In the gas phase, copper (Cu) has an ionization energy of 745 kJ/mol as a free atom. The ionization energy of zinc (Zn) is 906 kJ/mol. The ionization energy of the gallium (Ga) atom is 579 kJ/mol. For germanium (Ge), the ionization energy is 762 kJ/mol. Arsenic (As) has an ionization energy of 944 kJ/mol. What is the ionization energy of selenium (Se)? It is 941 kJ/mol. Bromine (Br) has an ionization energy of 1140 kJ/mol. The element krypton (Kr) has an ionization energy of 1351 kJ/mol. The ionization energy of rubidium (Rb) is 403 kJ/mol. Strontium (Sr)'s ionization energy is 549 kJ/mol.